Simulation summary

Compound & Symmetry & Case & measured & Theory & Remark & Result \\
\hline
BaAl2ZrO6 & P21/c & at 10 GPa & - & r2SCAN meta-GGA & - & lattice parameter a 5.347 Å; unit cell dimension b 5.091 Å; c 10.39 Å; ρ$_{calc}$ 4.934 g/cm³; average distance from each atom to its closest neighbor 1.845 Å; minimum first-shell distance around Zr 1.986 Å \\
GaAlNAs & Cm, no. 8 & - & - & GGA-PBEsol & - & lattice parameter a 13.38 Å; unit cell dimension b 3.558 Å; c 8.467 Å \\
LiO$_2$Br & P4$_2$/ncm, no. 138 & biaxial ε$_∥$ = +2.4%, (001) plane & - & HSE06+D3 & - & lattice parameter a 4.954 Å; ρ$_{calc}$ 3.399 g/cm³; average distance from each atom to its closest neighbor 1.795 Å; minimum first-shell distance around Li 1.990 Å; maximum first-shell Li–neighbour separation r$_{max}$ 1.990 Å \\
FeNi$_4$ & Immm, no. 71 & biaxial ε$_∥$ = +1.5%, (100) plane & unstrained Fe0.2Ni0.8 (alloy, fcc, Fm-3m): density 8.65 g/cm³ (298 K) & r2SCAN meta-GGA & - & lattice parameter a 2.454 Å; unit cell dimension b 3.553 Å; c 12.62 Å; ρ$_{calc}$ 8.772 g/cm³; average distance from each atom to its closest neighbor 2.454 Å; minimum first-shell distance around Ni 2.454 Å \\
CaHg & - & (110)-cut slab, ≈10-Å-thick layer & - & GGA-PBEsol & - & lattice parameter a 3.718 Å; unit cell dimension b 5.259 Å; average distance from each atom to its closest neighbor 3.168 Å; thickness excluding van der Waals radii 8.020 Å \\
PtNiCu$_2$ & P4/mmm, no. 123 & - & - & r2SCAN meta-GGA & - & lattice parameter a 3.639 Å; c 3.697 Å; ρ$_{calc}$ 12.92 g/cm³; average distance from each atom to its closest neighbor 2.573 Å; mean Cu–neighbor distance (12 nearest neighbors) 2.587 Å \\
Lu$_5$In$_3$ & P6$_3$/mcm, no. 193 & - & - & PBE0 & - & lattice parameter a 8.862 Å; c 6.443 Å \\
MnSnS4 & P2/m & - & - & r2SCAN+rVV10 & - & lattice parameter a 5.723 Å; unit cell dimension b 3.534 Å; c 6.130 Å; ρ$_{calc}$ 4.044 g/cm³; average distance from each atom to its closest neighbor 2.410 Å; conventional unit cell angle β 90.27 ° \\
clinopyroxene calcium magnesium metasilicate & - & - & a = 9.743, b = 8.923, c = 5.251 Å (on the paper's own axes) & rev-vdW-DF2 & - & lattice parameter a 9.800 Å; unit cell dimension b 8.917 Å; c 5.276 Å; β angle 105.69 ° \\
barium orthogermanate & I4/mmm, no. 139 & - & Ba2GeO4 (orthorhombic, Pnma): density 5.71 g/cm³ & HSE06 hybrid DFT & - & lattice parameter a 3.982 Å; c 13.03 Å; ρ$_{calc}$ 6.609 g/cm³; average distance from each atom to its closest neighbor 2.145 Å; minimum first-shell distance around O 1.861 Å; maximum first-shell O–neighbour separation r$_{max}$ 1.991 Å \\
Mn$_6$S$_4$SeTe & Cm, no. 8 & ε_[001] = +1%, uniaxial & - & HSE06 hybrid DFT & not the ground state & lattice parameter a 21.49 Å; unit cell dimension b 4.116 Å; c 7.225 Å; ρ$_{calc}$ 3.672 g/cm³; average distance from each atom to its closest neighbor 2.493 Å; minimum first-shell distance around Se 2.579 Å \\
chalcopyrite CdSnP2 & I-42d & Mn substituting for Cd, 1 in 8 & - & r2SCAN meta-GGA & - & lattice parameter a 5.918 Å; c 11.56 Å; avg. dopant–NN distance (4 neighbors) 2.476 Å; ΔV$_{atom}$/V$_{atom}$ -0.914 % \\
TiCoSi & P$\bar{6}$2m, no. 189 & Mg at the Co position (MgCo), 1 of 9 replaced & - & r2SCAN meta-GGA & - & lattice parameter a 6.018 Å; c 3.705 Å; avg. dopant–NN distance (12 neighbors) 2.714 Å; ΔV$_{atom}$/V$_{atom}$ 2.736 % \\
rock salt magnesia & - & - & a = 4.214 Å (300 K, diffraction), density 3.579 g/cm³ (single crystal, 298 K) & r2SCAN meta-GGA & - & lattice parameter a 4.195 Å; ρ$_{calc}$ 3.627 g/cm³; average distance from each atom to its closest neighbor 2.097 Å; minimum first-shell distance around O 2.097 Å; maximum first-shell O–neighbour separation r$_{max}$ 2.097 Å \\
Hf4MnRh3 & P4/mmm & - & - & GGA-PBEsol & - & lattice parameter a 3.213 Å; c 12.72 Å \\
potassium magnesium carbonate & R$\bar{3}$m, no. 166 & - & a = 5.155, c = 17.31 Å (298 K, synchrotron powder XRD) & r2SCAN0 & - & lattice parameter a 5.121 Å; c 17.179 Å \\
BaAg$_2$SnS$_2$Se$_2$ & C2, no. 5 & biaxial ε$_∥$ = +2%, (001) plane & - & HSE06 hybrid DFT & - & lattice parameter a 11.11 Å; unit cell dimension b 7.588 Å; c 6.977 Å; ρ$_{calc}$ 5.157 g/cm³; average distance from each atom to its closest neighbor 2.576 Å; minimum first-shell distance around Ag 2.462 Å \\
iron trigallide & P4$_2$/mnm, no. 136 & Ta at the Fe position (TaFe), 1 of 8 replaced & - & r2SCAN meta-GGA & doubtful & lattice parameter a 6.237 Å; c 6.714 Å; avg. dopant–NN distance (9 neighbors) 2.564 Å; ΔV$_{atom}$/V$_{atom}$ 5.097 % \\
nickel & Fm$\bar{3}$m, no. 225 & - & a = 3.52 Å & PBE+D3 & - & lattice parameter a 3.478 Å \\
Rh$_2$TiSn & I4/mmm, no. 139 & - & - & PBE+D3 & - & lattice parameter a 4.093 Å; c 7.314 Å \\
Fe$_4$CoGa & P4/mmm, no. 123 & - & - & r2SCAN meta-GGA & doubtful: two programs disagree under PBEsol & lattice parameter a 2.956 Å \\
MgGeSn2O6 & R3 & In substituting for Sn (site 1 of 2), 1 in 8 & - & r2SCAN meta-GGA & - & lattice parameter a 5.402 Å; c 14.42 Å; avg. dopant–NN distance (6 neighbors) 2.196 Å; ΔV$_{atom}$/V$_{atom}$ -0.872 % \\
delafossite AgAlO2 & R-3m & at 1.5 GPa & AgAlO2 (R-3m) at ambient pressure: a = 2.89, c = 18.27 Å & r2SCAN meta-GGA & - & lattice parameter a 2.870 Å; c 18.34 Å; ρ$_{calc}$ 6.352 g/cm³; average distance from each atom to its closest neighbor 1.960 Å; minimum first-shell distance around Al 1.912 Å; maximum first-shell Al–neighbour separation r$_{max}$ 1.912 Å \\
LaYIr2Zn & Pmmn & at 3 GPa & - & r2SCAN meta-GGA & - & lattice parameter a 5.857 Å; unit cell dimension b 8.383 Å; c 8.348 Å; ρ$_{calc}$ 10.98 g/cm³; average distance from each atom to its closest neighbor 2.712 Å; minimum first-shell distance around Ir 2.536 Å \\